formula & symmetry & system & theory & remark & result & experiment \\
\hline
CsRbCaCl4 & I4mm & (100) surface, 8.0 Å film & r2SCAN & - & surface ionization energy 6.22 eV & - \\
cubic CuI(100) on a chalcopyrite MgGeAs2(001) substrate & - & - & HSE06 & not checked against measurements & valence offset (film less substrate) 0.68 eV; conduction offset (film less substrate) 1.70 eV & - \\
CsAlPO4F & P213, No. 198 & - & HSEsol & - & calculated band gap 6.73 eV & - \\
MgGe2VO6 & P21/c & - & r2SCAN+U shifted to the HSE06 gap & - & refractive index at 589 nm (along b) 1.86; refractive index at 589 nm (nearly perpendicular to the ab plane) 1.86; refractive index at 589 nm (at 3° from a) 1.90 & - \\
Ba2MgB6O12 & R-3 & - & r2SCAN & - & electron Frohlich coupling 2.81; electron polaron binding 157 meV; electron polaron mass 0.99 m_e; hole Frohlich coupling 7.73; mean longitudinal polar phonon 53 meV & - \\
rock-salt lithium chloride & Fm-3m, No. 225 & with r2SCAN cell and atomic positions & QSGW & - & calculated band gap 10.59 eV & band gap 9.4 eV (NaCl structure) \\
CdSbAs & Pna21, No. 33 & temperature: 900, bands: hse06, carriers: electrons, doping: 19 & strained cells' stresses (r2SCAN) & - & longitudinal modulus, as AMSET was given it 68 GPa & - \\
diamond cubic elemental silicon & - & Ni at an interstitial site adjacent to a Zn substitutional (Ni_i–Zn_Si) & r2SCAN & at or just beyond a band edge in HSE06 & transition level above valence band (+1/0) -0.06 eV; transition level above valence band (-1/-2) 0.86 eV & - \\
C18H8N4S2 & C2/m, No. 12 & - & HSE06+D3(BJ) & - & calculated band gap 1.55 eV & - \\
Ni4Fe & Immm, No. 71 & (100) in-plane biaxial strain of -1.5% & HSE06 & - & calculated band gap 0.00 eV & - \\
Al2Zr3 & P42/mnm, No. 136 & - & r2SCAN & - & rms displacement along one axis at 0 K (Zr) 0.039 Å; rms displacement along one axis at 0 K (Al) 0.051 Å & - \\
Ba2ZnSc(BO3)3 & P-1 & electrons & HSE06+SOC & - & Seebeck coefficient at 300 K (doping 1e+18 per cm³) -429 μV/K; Seebeck coefficient at 300 K (doping 1e+19 per cm³) -237 μV/K; Seebeck coefficient at 300 K (doping 1e+20 per cm³) -87 μV/K; Seebeck coefficient at 300 K (doping 1e+21 per cm³) -7 μV/K & - \\
MoTa2Si6 & C222, No. 21 & - & r2SCAN & - & colour CIELAB (L*) 77; colour CIELAB (a*) 1; colour CIELAB (b*) -2; colour CIELAB (C*) 2 & - \\
Na2MgInF7 & Pnma & - & r2SCAN & - & shear modulus 36.5 GPa; Young's modulus 90.3 GPa; Poisson ratio 0.24; density 3.80 g/cm³; hydrostatic bulk modulus 56.9 GPa; universal anisotropy index 0.06 & - \\
In10Ge23As35Se32 glass (at.%) & - & - & r2SCAN+rVV10 & a learned potential made the glass & electronic dielectric constant 13.4; static dielectric constant 20.6 & - \\
rhombohedral lanthanum nickel manganese oxide & - & - & PBEsol+U & - & static permittivity 26.6 & - \\
kesterite CZGeS & - & (110) in-plane biaxial strain of -3% & rev-vdW-DF2 & - & energy relative to the unstrained cell 15.23 meV/atom; mean in-plane stress, positive in tension -4.279 GPa & - \\
Pb3Ca2O8 & C2/m, No. 12 & at 10 GPa & HISS & - & calculated smallest direct gap 3.637 eV & - \\
TiAl2BaO6 & P4/mmm, No. 123 & in the BaAl2HfO6 lattice & PBEsol & - & mean electron mass 0.93 electron masses & - \\
KAgBeCl4 & P21/m & - & r2SCAN+rVV10 & - & nearest neighbours (Be–Cl) 2.00 Å; nearest neighbours (Ag–Cl) 2.65 Å; nearest neighbours (K–Cl) 3.05 Å & - \\
Cu3AsSe4 & P-43m & - & r2SCAN & - & nearest neighbours (Cu–Se) 2.38 Å; nearest neighbours (As–Se) 2.48 Å & - \\
Hf2Pd2InSb & I-42d & - & r2SCAN & - & largest shear thickness coupling k2 0.1 %; largest clamped film e31f 0.12 C/m²; largest harvesting figure 0.07 GPa & - \\
L12 Pt3Ti & Pm-3m, No. 221 & - & r2SCAN & - & highest phonon frequency 261 cm-1; mean phonon frequency 139 cm-1; Debye temperature of the mean phonon frequency 266 K; widest phonon gap 0 cm-1; zero point energy 25.8 meV/atom; isochoric specific heat at 298 K 0.151 J/(g K) & - \\
Pt9RhV2 & P4/mmm, No. 123 & - & r2SCAN & - & sizes of spin moments (with spin-orbit coupling, V) 1.51 μB; sizes of spin moments (with spin-orbit coupling, Rh) 0.45 μB; sizes of spin moments (with spin-orbit coupling, Pt) 0.15 μB; net spin moment (with spin-orbit coupling) 1.48 μB per formula unit & - \\
orthorhombic perovskite samarium scandium oxide & - & - & HSE06 & 4f levels left out & calculated least direct gap 6.23 eV & SmScO3 (Pnma): band gap 5.55 eV (film, ellipsometry) \\
clinoenstatite (MgSiO3) & P21/c & Si on Mg's site, site 4e at 0.24 0.01 0.46 & r2SCAN with HSE06 band edges & further charges may be stable & transition level above valence band (+2/+1) 3.99 eV; transition level below conduction band (+2/+1) 2.73 eV; transition level above valence band (+1/0) 4.53 eV; transition level below conduction band (+1/0) 2.19 eV & - \\
W2AsTe4 & P-3m1, No. 164 & temperature: 300 & r2SCAN+rVV10 & - & lattice thermal conductivity along c at 300 K by the Boltzmann equation in r2SCAN 0.96 W/(m K) & - \\
amorphous MgSiO3 on GaAs & - & - & r2SCAN with hybrid band edges & a learned potential made the glass; this method failed its lab check & electron barrier 2.687 eV; hole barrier 3.942 eV & - \\
SrTiO3 & P4mm & Sr vacancy, in the growth that favours it most & r2SCAN with HSE06 band edges & By its imaginary polar vibration the perfect crystal would distort at 0 K, and these numbers are for the undistorted form & formation energy with Fermi level at valence band top (charge +2) 2.77 eV; formation energy with Fermi level at valence band top (charge +1) 3.16 eV; formation energy with Fermi level at valence band top (charge -2) 4.44 eV & - \\
Al2In6Sb3P3As2 & Cm, No. 8 & - & r2SCAN & - & energy of formation -0.31 eV per atom & - \\
ScGe3 (001) & Cmcm, No. 63 & outermost layer ScGe3, subsurface ScGe3 & r2SCAN & - & work function 4.32 eV & - \\
Cu2MgSiSe4 & Pmn21 & electrons & HSE06+SOC & - & highest power factor over relaxation time (300 K) 5.5 ×10¹⁰ W/(m K² s); highest power factor over relaxation time (600 K) 19 ×10¹⁰ W/(m K² s); highest power factor over relaxation time (900 K) 32 ×10¹⁰ W/(m K² s) & - \\